Calculated properties

Formula	Symmetry	experiment	Theory	Result
Rh2Pd4Pt5	C2/m, no. 12	-	r²SCAN	44 component of the elastic stiffness tensor in Voigt notation 113 GPa; 55 component of the elastic stiffness tensor in Voigt notation 67.6 GPa; 66 component of the elastic stiffness tensor in Voigt notation 119 GPa; 15 component of the elastic stiffness tensor in Voigt notation -29.9 GPa; 25 component of the elastic stiffness tensor in Voigt notation 4.9 GPa; 35 component of the elastic stiffness tensor in Voigt notation 29.1 GPa
Ba2SrCaTe4	P2/m, no. 10	-	r²SCAN+rVV10	44 component of the elastic stiffness tensor in Voigt notation 29.4 GPa; 55 component of the elastic stiffness tensor in Voigt notation 29.4 GPa; 66 component of the elastic stiffness tensor in Voigt notation 21.3 GPa; 15 component of the elastic stiffness tensor in Voigt notation -10.4 GPa; 25 component of the elastic stiffness tensor in Voigt notation 10.4 GPa; 35 component of the elastic stiffness tensor in Voigt notation 0.0 GPa
La2Au	Pnma, no. 62	-	r²SCAN	11 component of the elastic stiffness tensor in Voigt notation 54.2 GPa; 12 component of the elastic stiffness tensor in Voigt notation 34.7 GPa; 13 component of the elastic stiffness tensor in Voigt notation 40.4 GPa; 22 component of the elastic stiffness tensor in Voigt notation 67.1 GPa; 23 component of the elastic stiffness tensor in Voigt notation 38.0 GPa; 33 component of the elastic stiffness tensor in Voigt notation 64.2 GPa
Tb2O(SeO3)2	P42/ncm, no. 138	-	r²SCAN	11 component of the elastic stiffness tensor in Voigt notation 167 GPa; 12 component of the elastic stiffness tensor in Voigt notation 106 GPa; 13 component of the elastic stiffness tensor in Voigt notation 74.5 GPa; 33 component of the elastic stiffness tensor in Voigt notation 192 GPa; 44 component of the elastic stiffness tensor in Voigt notation 57.9 GPa; 66 component of the elastic stiffness tensor in Voigt notation 61.1 GPa
K2CeSi6O15	C2/c, no. 15	-	r²SCAN	46 component of the elastic stiffness tensor in Voigt notation -0.4 GPa
Sc6IrAg5	Immm, no. 71	-	r²SCAN	44 component of the elastic stiffness tensor in Voigt notation 45.7 GPa; 55 component of the elastic stiffness tensor in Voigt notation 23.3 GPa; 66 component of the elastic stiffness tensor in Voigt notation 44.0 GPa
D03 PrMg3	-	-	r²SCAN	11 component of the elastic stiffness tensor in Voigt notation 64.1 GPa; 12 component of the elastic stiffness tensor in Voigt notation 28.1 GPa; 44 component of the elastic stiffness tensor in Voigt notation 41.6 GPa
V3NiAl	P21/m, no. 11	-	r²SCAN	11 component of the elastic stiffness tensor in Voigt notation 285 GPa; 12 component of the elastic stiffness tensor in Voigt notation 119 GPa; 13 component of the elastic stiffness tensor in Voigt notation 92.7 GPa; 22 component of the elastic stiffness tensor in Voigt notation 276 GPa; 23 component of the elastic stiffness tensor in Voigt notation 83.8 GPa; 33 component of the elastic stiffness tensor in Voigt notation 300 GPa
Mg8GaAl2	Immm, no. 71	-	r²SCAN	11 component of the elastic stiffness tensor in Voigt notation 90.5 GPa; 12 component of the elastic stiffness tensor in Voigt notation 34.2 GPa; 13 component of the elastic stiffness tensor in Voigt notation 13.8 GPa; 22 component of the elastic stiffness tensor in Voigt notation 66.3 GPa; 23 component of the elastic stiffness tensor in Voigt notation 47.7 GPa; 33 component of the elastic stiffness tensor in Voigt notation 77.7 GPa
Mg6PdAu	I4/mmm, no. 139	-	r²SCAN	11 component of the elastic stiffness tensor in Voigt notation 122 GPa; 12 component of the elastic stiffness tensor in Voigt notation 17.4 GPa; 13 component of the elastic stiffness tensor in Voigt notation 49.7 GPa; 33 component of the elastic stiffness tensor in Voigt notation 53.5 GPa; 44 component of the elastic stiffness tensor in Voigt notation 58.4 GPa; 66 component of the elastic stiffness tensor in Voigt notation 16.7 GPa
C12H28N6NiO6	P-1	-	r²SCAN+rVV10	11 component of the elastic stiffness tensor in Voigt notation 36.0 GPa; 12 component of the elastic stiffness tensor in Voigt notation 7.6 GPa; 13 component of the elastic stiffness tensor in Voigt notation 10.3 GPa; 22 component of the elastic stiffness tensor in Voigt notation 26.0 GPa; 23 component of the elastic stiffness tensor in Voigt notation 14.2 GPa; 33 component of the elastic stiffness tensor in Voigt notation 30.1 GPa
SrRh(PO4)2	C2/m, no. 12	-	r²SCAN	46 component of the elastic stiffness tensor in Voigt notation -9.3 GPa
KLiSO4	P63, no. 173	C11 = 57 GPa (295 K, ultrasonic pulse echo), C12 = 28.7 GPa (at room temperature, by ultrasonic measurement, on a single crystal), C13 = 22.37 GPa (ultrasonic pulse echo overlap), C33 = 67.3 GPa (at room temperature, by ultrasonic measurement, on a single crystal), C44 = 21.5 GPa (at room temperature, by ultrasonic measurement, on a single crystal)	r²SCAN	11 component of the elastic stiffness tensor in Voigt notation 59.7 GPa; 12 component of the elastic stiffness tensor in Voigt notation 28.9 GPa; 13 component of the elastic stiffness tensor in Voigt notation 24.4 GPa; 33 component of the elastic stiffness tensor in Voigt notation 85.2 GPa; 44 component of the elastic stiffness tensor in Voigt notation 22.9 GPa
Ag2AuSn4	C2/m, no. 12	-	r²SCAN	46 component of the elastic stiffness tensor in Voigt notation 4.7 GPa
C9H15NO7S	P1, no. 1	-	r²SCAN+rVV10	24 component of the elastic stiffness tensor in Voigt notation 3.7 GPa; 25 component of the elastic stiffness tensor in Voigt notation -1.1 GPa; 26 component of the elastic stiffness tensor in Voigt notation 1.2 GPa; 34 component of the elastic stiffness tensor in Voigt notation 4.3 GPa; 35 component of the elastic stiffness tensor in Voigt notation -1.6 GPa; 36 component of the elastic stiffness tensor in Voigt notation -0.3 GPa
NbFe2B4	Immm, no. 71	-	r²SCAN	44 component of the elastic stiffness tensor in Voigt notation 190 GPa; 55 component of the elastic stiffness tensor in Voigt notation 200 GPa; 66 component of the elastic stiffness tensor in Voigt notation 226 GPa